First-principles data

compound  symmetry  theory  result  experiment
orthorhombic CaZrO3  Pnma  revPBE  a 5.834 angstrom; b-axis lattice constant 8.123 angstrom; c-axis length 5.654 angstrom  a = 5.761, b = 8.021, c = 5.594 Å (on the paper's own axes)
WMoSSe3  #6  r2SCAN+D3(BJ)  a 5.657 angstrom; b-axis lattice constant 3.268 angstrom; c-axis length 12.90 angstrom; density 7.643 g/cm^3; average nearest-neighbour interatomic distance 2.465 angstrom; ∠(a, c) of the conventional cell 90.03 degrees  -